PBEsol gives trigonal C1 F2 N2 Sr2 (space group P-3m1, #164) (-1% strain applied along the [1-100] axis) a calculated bandgap of 3.78 eV.

r²SCAN+D3(BJ) gives trigonal Hf1 S6 Sn2 (space group P-31m, #162) (with the lattice vectors of HfTi2S6) a calculated bandgap of 1.12 eV.

PBEsol gives FeIr3 (space group Pm-3m) (+2.25% uniaxial strain along [110], other dimensions held) a calculated bandgap of 0.00 eV.

HSE06 gives orthorhombic Ag2 Au4 Pd1 (space group Cmmm, #65) a calculated bandgap of 0.00 eV.

DD-r²SCANH with spin-orbit coupling predicts that triclinic In1 P1 S2 Se2 (space group P1, #1) has a calculated bandgap of 3.27 eV.

HSE06 gives orthorhombic Au1 Ca1 S3 Y1 (space group Cmcm, #63) a calculated bandgap of 2.44 eV.

r2SCAN gives Cd2OBrF (space group C2/m) a calculated bandgap of 1.72 eV.

PBEsol gives CdHgSSe (space group Pmm2) a calculated bandgap of 0.00 eV.

HSE06 predicts that tetragonal Cu2 I4 Mn1 (space group I-42m, #121) (with the lattice vectors of Cu2CoI4) has a calculated bandgap of 3.29 eV.

HSE06 predicts that triclinic Cs1 Mn1 S3 (space group P-1, #2) has a calculated bandgap of 0.00 eV.

When Pb3 Sr1 (Pm-3m) is measured, the band gap is 0 eV (a metal, no gap). r2SCAN gives cubic Pb3 Sr1 (space group Pm-3m, #221) a calculated bandgap of 0.00 eV.

r²SCANh gives orthorhombic As1 Ga1 Si4 (space group P2_12_12_1, #19) a calculated bandgap of 0.45 eV.

HSE06 gives orthorhombic As1 Bi1 Li2 Sr4 Te2 (space group Pmmn, #59) a calculated bandgap of 1.62 eV.

r2SCAN gives cubic Fe4 Pd1 Zr1 (space group F-43m, #216) a calculated bandgap of 0.00 eV.

PBEsol+DMFT gives rhombohedral In2 Ti3 (space group R-3m, #166) a calculated bandgap of 0.00 eV.

HSE06 gives monoclinic C1 N5 Nb1 W5 (space group Pm, #6) a calculated bandgap of 0.00 eV.

HSE06 predicts that orthorhombic Ba1 Se3 Zn2 (space group Pmn2_1, #31) has a calculated bandgap of 2.43 eV.

Measurements on Hf1 Se2 (P-3m1) find a band gap of 1.1 eV. DD-r²SCANH with spin-orbit coupling predicts that trigonal Hf1 Se2 (space group P-3m1, #164) has a calculated bandgap of 0.77 eV.

r²SCAN+rVV10 predicts that tetragonal As1 Bi2 Ca2 Sc2 (space group I4/mmm, #139) has a calculated bandgap of 0.00 eV.

HSE06 gives tetragonal In5 Ni1 Ti1 (space group P4/mmm, #123) a calculated bandgap of 0.00 eV.

HSE06 predicts that ScIn(BO3)2 (space group R-3) has a calculated bandgap of 5.98 eV.

Measurements on ZnSe0.5Te0.5 (alloy, F-43m) find a band gap of 2.3 eV. HSE06 gives tetragonal Se1 Te1 Zn2 (space group P-4m2, #115) a calculated bandgap of 1.98 eV.

HSE06+D3 gives monoclinic C2 Cs1 F6 N1 O4 S2 (space group C2/c, #15) a calculated bandgap of 8.02 eV.

an optimally tuned hybrid with spin-orbit coupling gives ilmenite-type ZnGeO3 (space group R-3, #148) a calculated bandgap of 5.11 eV.